Task: estimate the r²SCAN+SOC result for InMg$_{2}$BiO$_{6}$ (R3).
Answer: r2SCAN E$_{g}$ w/ SOC 1.76 eV

Q: What does r²SCAN+SOC give for NaCl-type LaN?
A: The r2SCAN E$_{g}$ w/ SOC is 0.12 eV.

Q: What does r²SCAN+SOC give for ordered Ga$_{0.875}$Al$_{0.125}$P (F$\bar{4}$3m)?
A: The r2SCAN E$_{g}$ w/ SOC is 1.83 eV.

Task: estimate the r²SCAN+SOC result for C$_{11}$H$_{15}$N$_{5}$O$_{3}$ (P$\bar{1}$).
Answer: r2SCAN E$_{g}$ w/ SOC 3.16 eV

Task: estimate the r²SCAN+SOC result for NH$_{4}$AlBr$_{4}$ (I4$_{1}$/a).
Answer: r2SCAN E$_{g}$ w/ SOC 4.62 eV

Q: What does r²SCAN+SOC give for ReK$_{2}$OCl$_{5}$ (Pnma)?
A: The r2SCAN E$_{g}$ w/ SOC is 0.99 eV.

Task: estimate the r²SCAN+SOC result for AlNaSe$_{2}$ (C2/c).
Answer: r2SCAN E$_{g}$ w/ SOC 3.04 eV

Q: What does r²SCAN+SOC give for SrBaGeSe$_{4}$ (P2$_{1}$/m)?
A: The r2SCAN E$_{g}$ w/ SOC is 1.92 eV.

Task: estimate the r²SCAN+SOC result for Cs2Y2SeS3 (P3m1).
Answer: r2SCAN E$_{g}$ w/ SOC 2.14 eV

Q: What does r²SCAN+SOC give for Rb$_{2}$H$_{2}$P$_{2}$O$_{6}$·2H$_{2}$O (P2$_{1}$/c)?
A: The r2SCAN E$_{g}$ w/ SOC is 5.75 eV.

Task: estimate the r²SCAN+SOC result for ZnBaF$_{4}$ (I4/mcm).
Answer: r2SCAN E$_{g}$ w/ SOC 5.07 eV

Task: estimate the r²SCAN+SOC result for RbAgSe (P63/mmc).
Answer: r2SCAN E$_{g}$ w/ SOC 0.59 eV

Task: estimate the r²SCAN+SOC result for CdCa$_{2}$Cs$_{3}$Br$_{9}$ (P$\bar{3}$m1).
Answer: r2SCAN E$_{g}$ w/ SOC 3.89 eV

Q: What does r²SCAN+SOC give for Ba4SbAsO (I4mm)?
A: The r2SCAN E$_{g}$ w/ SOC is 0.82 eV.

Measurements on SnSrO3 (orthorhombic perovskite, Pnma) find a band gap of 4.27 eV (indirect).
Q: What does r²SCAN+SOC give for SnSrO$_{3}$ (C2/m)?
A: The r2SCAN E$_{g}$ w/ SOC is 2.95 eV.

Q: What does r²SCAN+SOC give for LiBi3O4I2 (Amm2)?
A: The r2SCAN E$_{g}$ w/ SOC is 1.53 eV.

Task: estimate the r²SCAN+SOC result for K2CaCdBi2 (Ibam).
Answer: r2SCAN E$_{g}$ w/ SOC 0.55 eV

Q: What does r²SCAN+SOC give for NpAuNa$_{2}$O$_{6}$ (C2/m)?
A: The r2SCAN E$_{g}$ w/ SOC is 0.69 eV.

In experiments on TiMgO3 (R-3), the band gap is 3.7 eV (298 K).
Q: What does r²SCAN+SOC give for lithium niobate-type TiMgO$_{3}$?
A: The r2SCAN E$_{g}$ w/ SOC is 3.88 eV.

In the lab, WTe2 (1T' monolayer, Pmn21) shows a band gap of 0.06 eV (monolayer, film, ARPES).
Q: What does r²SCAN+SOC give for WTe$_{2}$ (P$\bar{6}$m2)?
A: The r2SCAN E$_{g}$ w/ SOC is 0.78 eV.

Task: estimate the r²SCAN+SOC result for GaAuI$_{4}$ (I$\bar{4}$).
Answer: r2SCAN E$_{g}$ w/ SOC 1.98 eV

Task: estimate the r²SCAN+SOC result for C$_{22}$H$_{13}$IO$_{2}$ (P$\bar{1}$).
Answer: r2SCAN E$_{g}$ w/ SOC 2.80 eV

Task: estimate the r²SCAN+SOC result for CaUO2(SeO3)2 (P-1).
Answer: r2SCAN E$_{g}$ w/ SOC 2.00 eV

Q: What does r²SCAN+SOC give for AlNaGeSe$_{3}$ (P2$_{1}$/m)?
A: The r2SCAN E$_{g}$ w/ SOC is 1.32 eV.